Computed values

At the r²SCAN level, TeO3 [R-3c] (+4.5% shear strain between [1-100] and [11-20]) shows a computed band gap Eg of 1.9 eV. In the lab, unstrained TeO3 (VF3-type rhombohedral (phase I, beta-TeO3), R-3c) shows a band gap of 3.25 eV (powder).
According to r2SCAN+rVV10, TlNdBr4 [C2/c] (remark: 4f levels left out) has a computed band gap Eg of 3.9 eV.